Computed values

1. tetragonal CoNiSi2 (P4/mmm): PBEsol basal-plane ρe-ph at room temperature 34.78 μΩ·cm, phonon resistivity ρph parallel to c at room temperature 34.00 μΩ·cm, EPC constant λ 0.935, mean free path of electrons at room temperature 3.542 nm
2. hcp yttrium: PBEsol (remark: doubtful) basal-plane ρe-ph at room temperature 70.97 μΩ·cm [experiment: resistivity = 72 μΩ cm (α, hcp, in the basal plane, 298 K)]
3. MAX-phase niobium gallium carbide: PBEsol basal-plane ρe-ph at room temperature 16.78 μΩ·cm, phonon resistivity ρph parallel to c at room temperature 42.30 μΩ·cm, EPC constant λ 0.387, mean free path of electrons at room temperature 6.785 nm
4. hexagonal rhenium diboride, under uniaxial strain of -0.5% in the [0001] direction: r2SCAN basal-plane ρe-ph at room temperature 12.46 μΩ·cm, phonon resistivity ρph parallel to c at room temperature 2.914 μΩ·cm, EPC constant λ 0.226, mean free path of electrons at room temperature 18.11 nm
5. hexagonal tungsten carbide: PBEsol basal-plane ρe-ph at room temperature 11.08 μΩ·cm, phonon resistivity ρph parallel to c at room temperature 11.22 μΩ·cm, EPC constant λ 0.155, mean free path of electrons at room temperature 25.12 nm [experiment: resistivity = 19.2 μΩ cm (printed as conductivity), resistivity = 19.2 μΩ cm (WC type)]
6. tetragonal TaMo (P4/nmm), (2,2) superlattice: PBEsol basal-plane ρe-ph at room temperature 4.922 μΩ·cm, phonon resistivity ρph parallel to c at room temperature 5.672 μΩ·cm, EPC constant λ 0.281, mean free path of electrons at room temperature 14.77 nm
7. hcp magnesium metal, -3% biaxial strain parallel to (0001): PBEsol basal-plane ρe-ph at room temperature 4.064 μΩ·cm, phonon resistivity ρph parallel to c at room temperature 2.851 μΩ·cm, EPC constant λ 0.224, mean free path of electrons at room temperature 28.07 nm [experiment: unstrained Mg (P63/mmc): resistivity = 3.94 μΩ cm (single crystal, along c, 300 K), electron–phonon coupling constant = 0.35; unstrained Mg (hexagonal, P63/mmc): resistivity = 4.5 μΩ cm (single crystal, in the basal plane, 298 K)]
8. D022 tantalum trialuminide (I4/mmm), at 3 GPa: r2SCAN (remark: doubtful) basal-plane ρe-ph at room temperature 20.66 μΩ·cm, phonon resistivity ρph parallel to c at room temperature 21.94 μΩ·cm, EPC constant λ 0.100, mean free path of electrons at room temperature 37.23 nm [experiment: TaAl3 (I4/mmm) at ambient pressure: resistivity = 141.9 μΩ cm]
9. Ti2CAl MAX phase (P63/mmc): PBEsol basal-plane ρe-ph at room temperature 8.458 μΩ·cm, phonon resistivity ρph parallel to c at room temperature 33.59 μΩ·cm, EPC constant λ 0.153, mean free path of electrons at room temperature 15.86 nm [experiment: resistivity = 36 μΩ cm (295 K), resistivity = 36 μΩ cm (211 MAX phase, 300 K)]
10. Nb2AlC MAX phase: PBEsol basal-plane ρe-ph at room temperature 12.04 μΩ·cm, phonon resistivity ρph parallel to c at room temperature 56.40 μΩ·cm, EPC constant λ 0.357, mean free path of electrons at room temperature 8.883 nm [experiment: resistivity = 29.4 μΩ cm (ceramic), resistivity = 39 μΩ cm (211 MAX phase, 300 K)]
11. γ-molybdenum monocarbide, at 10 GPa: r2SCAN basal-plane ρe-ph at room temperature 6.962 μΩ·cm, phonon resistivity ρph parallel to c at room temperature 8.856 μΩ·cm, EPC constant λ 0.176, mean free path of electrons at room temperature 24.89 nm [experiment: MoC (hexagonal) at ambient pressure: resistivity = 50 μΩ cm; MoC (phase not stated) at ambient pressure: electron–phonon coupling constant = 0.67]
12. rutile ruthenium(IV) oxide, at 6 GPa: PBEsol basal-plane ρe-ph at room temperature 36.75 μΩ·cm, phonon resistivity ρph parallel to c at room temperature 38.75 μΩ·cm, EPC constant λ 0.869, mean free path of electrons at room temperature 4.428 nm [experiment: RuO2 (P42/mnm) at ambient pressure: resistivity = 50 μΩ cm, resistivity = 36 μΩ cm (along c, 295 K, AC four-probe)]
13. hexagonal palladium(II) selenide (P63/mmc): r2SCAN basal-plane ρe-ph at room temperature 52.31 μΩ·cm, phonon resistivity ρph parallel to c at room temperature 30.07 μΩ·cm, EPC constant λ 0.834, mean free path of electrons at room temperature 4.080 nm
14. trigonal TiWC (P3m1): PBEsol (remark: doubtful) basal-plane ρe-ph at room temperature 75.55 μΩ·cm, phonon resistivity ρph parallel to c at room temperature 53.92 μΩ·cm, EPC constant λ 0.189, mean free path of electrons at room temperature 6.654 nm
15. trigonal MoTaCN (P3m1): PBEsol basal-plane ρe-ph at room temperature 38.94 μΩ·cm, phonon resistivity ρph parallel to c at room temperature 45.98 μΩ·cm, EPC constant λ 0.671, mean free path of electrons at room temperature 4.257 nm
16. YNi2B2C (I4/mmm): PBEsol basal-plane ρe-ph at room temperature 26.52 μΩ·cm, phonon resistivity ρph parallel to c at room temperature 37.51 μΩ·cm, EPC constant λ 0.592, mean free path of electrons at room temperature 4.252 nm [experiment: resistivity = 50 μΩ cm (polycrystal, 300 K, four-probe)]